Computed values

Q: What does DFT-r2SCAN give for Hf5Al2C3 (space group R-3m, #166)?
A: The N(E_F) with SOC is 0.24 per eV per atom and the cohesive energy E_c including the spin-orbit interaction is 6.86 eV/atom.

Q: What does r2SCAN+rVV10 give for C8H10N4NiO6 (space group P21/c)?
A: The nickel site moment is 1.67 μ_B.

Task: estimate the DFT-r2SCAN result for V7Ge (space group I4/mmm) (remark: metallic, and in good metals electrons carry most of the heat).
Answer: B/G ratio 2.49, longitudinal sound velocity v_L 6.11 km/s, transverse speed of sound 3.13 km/s, average elastic wave velocity v_m 3.50 km/s, Debye characteristic temperature 438 K and κ_min 1.2 W/mK

Task: estimate the DFT-HSE06 result for Rb2PbO3 (space group Cmc21, #36).
Answer: ε_∞ 3.28, optical refractive index 1.81, optical anisotropy Δn 0.207, sub-bandgap reflectance 0.083 and electronic polarizability volume 12.6 Å³ per formula unit

Q: What does HISS give for TaRuCoZn (space group F-43m, #216) (remark: without LO-TO splitting)?
A: The ω_max(Γ) is 271 cm-1.

Task: estimate the DFT-r2SCAN result for LiBa2B5O10 (space group P21/m, #11).
Answer: gravimetric heat capacity at constant volume (298 K) 0.523 kJ/(kg K)

Task: estimate the r2SCAN+rVV10 result for TiP2Se6 (space group Fdd2).
Answer: elastic stiffness constant C11 18.6 GPa, elastic stiffness constant C12 7.8 GPa, elastic stiffness constant C13 2.1 GPa, elastic stiffness constant C22 19.5 GPa, elastic stiffness constant C23 11.1 GPa and elastic stiffness constant C33 45.8 GPa

Task: estimate the DFT-r2SCAN result for a (114) slab of MgPd4Au3 (space group I4/mmm, #139) (outermost layer MgPd4Au3, subsurface MgPd4Au3).
Answer: displacement of surface palladium atoms away from the middle of the slab -0.03 angstrom, displacement of surface gold atoms away from the middle of the slab 0.03 angstrom and displacement of surface magnesium atoms away from the middle of the slab -0.02 angstrom

Q: What does DFT-r2SCAN give for FeNiRh2 (space group P4/mmm, #123)?
A: The Fe–Rh nearest-neighbor distance is 2.60 angstrom and the Ni–Rh nearest-neighbor distance is 2.60 angstrom.

Task: estimate the r2SCAN+rVV10 result for CoTeCl (space group C2/m, #12).
Answer: Co–Cl nearest-neighbor distance 2.35 angstrom and Co–Te nearest-neighbor distance 2.49 angstrom

Q: What does an estimate of Ce³⁺'s light (PBEsol ΔSCF and a learned potential's force constants) give for GdH9C6O9 (space group P21, #4)?
A: The Ce(III) luminescence Stokes shift (est.) is 0.56 eV and the estimated PL linewidth of each Ce(III) doublet component at room temperature is 331 meV.

Q: What does DFT-r2SCAN give for RhGa3 (space group Cmcm, #63)?
A: The unscreened plasma frequency is 4.4 eV, the RMS Fermi speed is 0.62 ×10⁶ m/s, the sum of the spin-up and spin-down DOS at the Fermi energy is 0.31 per eV per atom, the electron-phonon coupling parameter λ_ep is 0.56, the transport electron-phonon coupling constant is 0.58 and the λ_tr-weighted median phonon energy is 12 meV.

Q: What does r2SCAN+rVV10 give for C6H7Br2N (space group P21/c, #14)?
A: The n(C 2p) per atom summed over filled states is 2.8, the occupied C 2p band center relative to the valence band maximum is -5.37 eV, the n(H 1s) per atom summed over filled states is 0.6, the occupied H 1s band center relative to the valence band maximum is -6.26 eV, the n(N 2p) per atom summed over filled states is 3.2 and the occupied N 2p band center relative to the valence band maximum is -6.78 eV.

Task: estimate the r2SCAN+rVV10 result for the Cd–Te antisite pair in cadmium telluride (space group P6422, #181) (charge: 0).
Answer: E_f (close antisite pair) 3.04 eV

Task: estimate the r2SCAN+U result for CoPt3O6 (space group Cmmm, #65).
Answer: mean Bader charge on cobalt atoms 1.43 e, mean Bader charge on platinum atoms 1.39 e and mean Bader charge on oxygen atoms -0.93 e

Task: estimate the r2SCAN+rVV10 result for hexagonal cadmium selenide (10-10) deposited on silicon carbide (100) (F-43m), lattice match 2.
Answer: shortest interfacial contact distance 2.05 angstrom and dipole potential step across the interface -1.54 eV

Task: estimate the DFT-r2SCAN result for In2Al (space group I4/mcm, #140).
Answer: mean Bader charge on indium atoms -0.07 e and mean Bader charge on aluminum atoms 0.15 e

Q: What does DFT-r2SCAN give for magnesium phosphide (space group Ia-3, #206)?
A: The B/G ratio is 1.73, the longitudinal sound velocity v_L is 7.27 km/s, the transverse speed of sound is 4.15 km/s, the average elastic wave velocity v_m is 4.61 km/s, the Debye characteristic temperature is 493 K and the κ_min is 1.1 W/mK.

Q: What does r2SCAN shifted to the HSE06 gap give for PtSiP (space group P21)?
A: The calculated blueshift of the absorption onset from the bandgap is 0.54 eV, the direct optical absorption onset E_onset at 10 μm⁻¹ is 1.47 eV, the direct absorption coefficient at 589 nm is 26 per μm and the theoretical maximum power conversion efficiency of a 0.5 μm thick solar cell from direct absorption is 10.2 %.

Q: What does Boltzmann equation in PET-MAD, on a structure that the potential relaxed and DFT didn't give for Li2HfP2 (space group P-3m1) (temperature: 300, grain: 50)?
A: The mean frequency-normalised phonon linewidth at room temperature from MLIP-based Boltzmann transport is 1.26 %, the relative coherence contribution to the lattice thermal conductivity at room temperature (BTE, machine-learned potential) is 1.42 %, the 4ph share of the total scattering rate of heat-carrying phonons at room temperature (phonon BTE with an ML potential) is 5.9 % and the MLIP-BTE mean free path Λ_50 at 50% thermal conductivity accumulation at room temperature is 69.7 nm.

Task: estimate the DFT-r2SCAN result for Pd2Pt3Ga8 (space group Cmmm).
Answer: N(E_F) with SOC 0.37 per eV per atom

Q: What does r2SCAN with HSE06 band edges give for a N atom occupying an O lattice site in Ba2NdSbO6 (space group R-3, #148) (remark: further charges may be stable)?
A: The ZPL energy for electron capture by the 0 charge state is 3.41 eV.

Q: What does r2SCAN+rVV10 give for VRh3(100) deposited on yttrium oxyfluoride (0001) (remark: this method failed a lab check: work of separation)?
A: The work per unit area to separate the interface into two free surfaces is 0.754 J m⁻².

Q: What does DFT-r2SCAN give for LaYPdCu (space group Amm2, #38)?
A: The elastic stiffness constant C11 is 95.7 GPa, the elastic stiffness constant C12 is 54.9 GPa, the elastic stiffness constant C13 is 61.1 GPa, the elastic stiffness constant C22 is 88.3 GPa, the elastic stiffness constant C23 is 55.7 GPa and the elastic stiffness constant C33 is 88.8 GPa.

Task: estimate the r2SCAN+rVV10 result for PdBr2 (space group C2/c) (at 600 K).
Answer: lattice thermal conductivity along the a axis 0.38 W/mK, lattice thermal conductivity along [010] 0.33 W/mK and c-axis lattice thermal conductivity 1.8 W/mK

Q: What does DFT-r2SCAN give for pyrochlore yttrium pyrogermanate?
A: The B/G ratio is 1.74, the longitudinal sound velocity v_L is 8.02 km/s, the transverse speed of sound is 4.57 km/s, the average elastic wave velocity v_m is 5.08 km/s, the Debye characteristic temperature is 679 K and the κ_min is 1.9 W/mK.

Q: What does DD-RSH-CAM give for interstitial H in Ba2OTe (space group P4/nmm, #129)?
A: The (1+/1-) level relative to the valence band maximum is 2.81 eV and the (1+/1-) level's depth below the conduction band minimum is 0.39 eV.

Q: What does HSE06+D3 give for γ-CuTi-type TiAg?
A: The E_form is -0.05 eV/atom.
In experiments on it, the formation enthalpy is -3.199 kJ/mol (powder, direct synthesis calorimetry).

Task: estimate the r2SCAN+rVV10 with HSE06 band edges result for a P atom occupying a S lattice site in Cs2Ba3Cu2Sb2S10 (space group C2/m, #12) (lattice site 8j, frac. coords. 0.06 0.14 0.74, grown under conditions where the defect forms most readily).
Answer: ΔE_f(q = +1) with the Fermi energy at the VBM 1.71 eV, ΔE_f(q = 0) with the Fermi energy at the VBM 2.18 eV, ΔE_f(q = -1) with the Fermi energy at the VBM 3.59 eV, ΔE_f(q = -2) with the Fermi energy at the VBM 5.15 eV and ΔE_f(q = -3) with the Fermi energy at the VBM 6.88 eV

Task: estimate the r2SCAN+U result for BaNbV2O8 (space group P-3m1, #164).
Answer: E_form -2.79 eV/atom

Task: estimate the DFT-r2SCAN result for CaCo2Si2 (space group I4/mmm, #139).
Answer: reflectivity for light of wavelength 450 nm 44 %, reflectivity for light of wavelength 550 nm 36 %, reflectivity for light of wavelength 633 nm 47 % and reflectivity for light of wavelength 650 nm 48 %

Q: What does r2SCAN+rVV10 give for cubic tantalum nitride (100) deposited on BaAu2O4(101)?
A: The shortest interfacial contact distance is 1.74 angstrom and the dipole potential step across the interface is -1.14 eV.